{"compound": "hexagonal magnesium diboride", "method": "hybrid DFT (HSE06)", "volume [Å³/atom]": 10, "measured": "volume 9.68 Å³/atom (diffraction)"}
{"compound": "Tl5AtBr8", "space_group": "I-4, no. 82", "method": "r²SCAN+rVV10", "volume [Å³/atom]": 34}
{"compound": "K2PaNpSe4", "space_group": "P2/m", "method": "r²SCAN+rVV10", "volume [Å³/atom]": 30}
{"compound": "YSiGe", "space_group": "I-4m2", "system": "1 + 1 superlattice", "method": "HSE12s", "volume [Å³/atom]": 20}
{"compound": "KCsS", "space_group": "P42/mmc, no. 131", "method": "PBEsol+D3(BJ)", "volume [Å³/atom]": 37}
{"compound": "Si2GeSn", "space_group": "R-3m, no. 166", "method": "TM", "volume [Å³/atom]": 24}
{"compound": "HfPdO4", "space_group": "Pca21, no. 29", "method": "DFT (r2SCAN)", "volume [Å³/atom]": 11}
{"compound": "LuAcS3", "space_group": "Cmcm, no. 63", "method": "hybrid DFT (HSE06)", "volume [Å³/atom]": 25}
{"compound": "ScAgS2", "space_group": "P-4m2, no. 115", "method": "DFT-PBEsol", "volume [Å³/atom]": 23}
{"compound": "Cu2AgAsSe4", "space_group": "Fmm2, no. 42", "method": "DFT (r2SCAN)", "volume [Å³/atom]": 23}
{"compound": "D0a Pt3Nb", "system": "+0.5% biaxial strain parallel to (001)", "method": "PET-OMAD-S (machine-learned potential)", "volume [Å³/atom]": 15, "measured": "unstrained Pt3Nb (P21/m): volume 15.35 Å³/atom (diffraction)"}
{"compound": "CrNi2Si3", "space_group": "Pmc21", "method": "DFT (r2SCAN)", "volume [Å³/atom]": 12}
{"compound": "Mo5N6", "space_group": "P63/mcm", "method": "DFT (r2SCAN)", "volume [Å³/atom]": 10}
{"compound": "europium hydride bromide (EuHBr)", "space_group": "P4/nmm, no. 129", "method": "DFT-PBEsol", "volume [Å³/atom]": 19}
{"compound": "Cu2PdMg", "space_group": "P4/mmm, no. 123", "method": "DFT (r2SCAN)", "volume [Å³/atom]": 14}
{"compound": "calcium difluoride (CaF2)", "space_group": "P63/mmc, no. 194", "system": "at 12 GPa", "method": "DFT (r2SCAN)", "volume [Å³/atom]": 11, "measured": "CaF2 (Fm-3m) at ambient pressure: volume 13.59 Å³/atom (diffraction)"}